First-principles data

crystal; space group; method; result; lab value
Sn₃AgSr₂; #25; r2SCAN meta-GGA; resistivity times mean free path along worst axis 54.0 ×10⁻¹⁶ Ω m²; -
NiS; #221; a learned potential, quasi-harmonic to first order, on a structure that the potential relaxed and DFT didn't; "mean linear thermal expansion at 300 K by a learned potential 9.8 10⁻⁶/K; mean linear thermal expansion from 300 to 1000 K by a learned potential 10.9 10⁻⁶/K; mean Grüneisen parameter at 300 K by a learned potential 1.19; thermal pressure coefficient at 300 K by a learned potential 3.00 MPa/K; thermal expansion along a at 300 K by a learned potential 9.8 10⁻⁶/K; thermal expansion along b at 300 K by a learned potential 9.8 10⁻⁶/K"; NiS (R3m): linear thermal expansion coefficient = 14.5 10⁻⁶/K (295 K)